Reported measurements

Experiments find that CaPd2As2 (ThCr2Si2-type, collapsed tetragonal, I4/mmm, Z = 2, powder XRD) has a cell volume V of 185 Å³.
Experiment gives InVO4 (Cmcm, 24 atoms per cell) a cell volume V of 324.6 Å³.
Experiments find that Ba2Tl2O5 (Pnma, Z = 4, diffraction) has a cell volume V of 654 Å³.
Experiments find that Fe3Pt (Cu3Au type (L1_2), Pm-3m, Z = 1) has a cell volume V of 51.77 Å³.
Experiment gives K7Nb(SO4)6 (R-3, hexagonal axes, 114 atoms per cell) a cell volume V of 1829 Å³.
Experiments find that EuTmCuTe3 (orthorhombic KZrCuS3 type, Cmcm, 24 atoms per cell, single crystal, 293 K, Cmcm setting, single-crystal XRD) has a cell volume V of 687.7 Å³.
Experiment gives Tl2Ba2Ca2Cu3O10 (tetragonal, I4/mmm, 38 atoms per cell, oxygen content 10-x) a cell volume V of 529.6 Å³.
Experiments find that MgP2H12C6O14 (P-1, Z = 1, diffraction) has a cell volume V of 333.9 Å³.
Experiment gives ErCo4Ge2 (ZrFe4Si2 type, P42/mnm, Z = 2) a cell volume V of 195 Å³.
Experiments find that CaFe4As3 (Pnma, 32 atoms per cell, 100 K, diffraction) has a cell volume V of 511.8 Å³.
Experiment gives KMnGa2P3H4O14 (C2/c, 100 atoms per cell, 298 K, diffraction) a cell volume V of 1163 Å³.
Experiment gives BaNiO3 (hexagonal, P63/mmc, Z = 2, powder X-ray diffraction) a cell volume V of 132.1 Å³.